Simulation summary

r²SCAN gives intermetallic TaNb6Ga in Pm-3 an electrons per atom (filled shells, Ga 4p) of 2.4 and a band centre from the Fermi level (filled shells, Ga 4p) of -2.42 eV.
r²SCAN predicts that GeO2 (germania) in Pa-3 has a lowest optical phonon at the zone centre (negative if imaginary) of 192.6 cm⁻¹.
r²SCAN with HSE06 band edges predicts that a Si substitutional on N in beta-niobium oxynitride (remark: further charges may be stable) has a unpaired electrons (charge +3) of 0.00 and a unpaired electrons (charge +2) of 1.
r²SCAN predicts that the (101) face of NaGdO2 (sodium gadolinium oxide) in I41/amd (top layer Na, then O, from the bulk band edges) has a surface electron affinity of 0.3 eV.
r²SCAN predicts that intermetallic Ag3Au2Zn in Cmmm has a mean Bader charge (Ag) of 0.09 e, a mean Bader charge (Au) of -0.39 e and a mean Bader charge (Zn) of 0.51 e.
r²SCAN gives Ba2Pd4SnAs3 (barium palladium tin arsenide) in P-4m2 a states at the Fermi level of 0.54 per eV per atom.
r²SCAN predicts that ZnGe13Si17P in P1 has a volume of 21 Å³/atom.
r²SCAN+rVV10 gives coesite (SiO2) in C2/c a volume of 11 Å³/atom. Experimentally, it has a volume of 11.39 Å³/atom (diffraction).
r²SCAN predicts that Ba4Ir3O10 (barium iridium oxide) in P21/c has a bulk over shear modulus of 2.62, a longitudinal sound speed of 4.46 km/s, a transverse sound speed of 2.24 km/s, a mean sound speed of 2.52 km/s, a Debye temperature of 304 K and a minimum lattice thermal conductivity of 0.82 W/(m K).
r²SCAN with spin–orbit coupling gives positive charge carriers (holes) in Zn(N3)2 (zinc azide) in C2 a highest power factor over relaxation time (300 K) of 7.2 ×10¹⁰ W/(m K² s), a highest power factor over relaxation time (600 K) of 16 ×10¹⁰ W/(m K² s) and a highest power factor over relaxation time (900 K) of 19 ×10¹⁰ W/(m K² s).
r²SCAN+rVV10 predicts that LiAlI4 (lithium tetraiodoaluminate) in I-4 has an energy above hull of 6 meV/atom, a cohesive energy of 2.84 eV/atom, a density of 3.91 g/cm³ and a formation energy with spin-orbit coupling of -0.958 eV/atom.
r²SCAN predicts that the (10-10) face of intermetallic Sc2Au4ZnAl in P-3m1 has a surface energy of 1.5 J/m2.
an optimally tuned hybrid with spin-orbit coupling gives ZnSnSbP in Cc a computed band gap of 0.8 eV.
r²SCAN with spin–orbit coupling gives positive charge carriers (holes) in Sr4SnS5 (strontium tin sulfide) in I4 a Seebeck coefficient at 900 K (doping 1e+18 per cm³) of 691 μV/K, a Seebeck coefficient at 900 K (doping 1e+19 per cm³) of 493 μV/K, a Seebeck coefficient at 900 K (doping 1e+20 per cm³) of 293 μV/K and a Seebeck coefficient at 900 K (doping 1e+21 per cm³) of 78 μV/K.
r²SCAN+rVV10 with HSE06 band edges predicts that an I substitutional on Te in ZnTe (zinc telluride) (Δμ at the growth limit of lowest defect ΔH_f) (remark: further charges may be stable) has a formation energy with Fermi level at valence band top (charge +1) of -0.42 eV and a formation energy with Fermi level at valence band top (charge -1) of 4.08 eV.
r²SCAN predicts that ScCd3 in P63/mmc has an absorption of a small sphere in water (400 to 700 nm) of 21 μm²/μm³ and an absorption of a small sphere in water (700 to 1350 nm) of 5.2 μm²/μm³.
r²SCAN gives Sr2CuWO6 (strontium copper tungstate) in I4/mmm a computed band gap of 0.0 eV.
r²SCAN+rVV10 predicts that Cs2Pt3USe6 (cesium platinum uranium selenide) in Fmmm has a band centre from the valence band top (filled shells, U 5f) of -0.72 eV, an electrons per atom (filled shells, Se 4p) of 4.5 and a band centre from the valence band top (filled shells, Se 4p) of -3.23 eV.
r²SCAN+rVV10 predicts that KHf12B16Bi7 in P3m1 has a volume of 16 Å³/atom.
r²SCAN+rVV10 with HSE06 band edges predicts that orthorhombic ZnCl2(100) grown on trigonal SnS2(0001) has a valence offset (film less substrate) of -0.15 eV and a conduction offset (film less substrate) of 3.13 eV.
DSH gives ordered Sc0.25In0.375Ga0.375N in P3m1 a computed band gap of 1.8 eV.
r²SCAN+rVV10 gives P42/mnm ZnF2(110) on P42/mnm MgF2(110) a work of separation of 1.63 J/m², a shortest distance across of 1.97 Å and an interface dipole of 0.0715 eV.
r²SCAN predicts that the (111) surface of L12 Cu3Au in Pm-3m (ending in Cu3Au over Cu3Au) has a work function of 4.9 eV.
r²SCAN gives the Nb5Si3/AlP(001) contact an interface energy of 1.44 J/m².
r²SCAN shifted to the HSE06 gap predicts that InNb(PO4)2 in C2/m has a refractive index at long wavelengths of 1.89, an electronic permittivity of 3.58, a refractive index at 589 nm of 1.97, a birefringence at long wavelengths of 0.058, a birefringence at 589 nm of 0.086 and a Abbe number of 13.
r²SCAN+rVV10 predicts that Ba(IO3)2·H2O in C2/c has a volume of 14 Å³/atom. As measured, Ba(IO3)2·H2O (C2/c) has a volume of 14.91 Å³/atom (diffraction).
r²SCAN gives SrRuO3 (SRO) in P21/m (T/K = 600) a lattice thermal conductivity (a) of 2.1 W/(m K), a lattice thermal conductivity (b) of 6.9 W/(m K) and a lattice thermal conductivity (c) of 2.7 W/(m K).
HSE predicts that C15H17ClN2 in P-1 has a computed least direct gap of 4.43 eV and a computed band gap with spin-orbit coupling of 4.42 eV.
PET-OMat-S (machine-learned potential) gives NbW4MoC6 (niobium tungsten molybdenum carbide) in P-6m2 (remark: without LO-TO splitting) a top optical phonon of 741 cm-1.
r²SCAN+U gives the (10-1) face of Ca2CoSbO6 in P21/c (top layer 2 O, then O) a moment within spheres of topmost atoms (Co) of 2.70 μB.
r²SCAN+rVV10 predicts that MoO2F2 (molybdenum difluoride dioxide) in Pmc21 has an electron mass (along c) of 0.57 m_e and an electron mass (along b) of 2.0 m_e.
r²SCAN+rVV10 predicts that the (20-1) face of V2Se3 (vanadium selenide) in C2/m (top layer Se, then Se and Se) has an outer atoms move out from slab middle (Se) of 0.01 Å.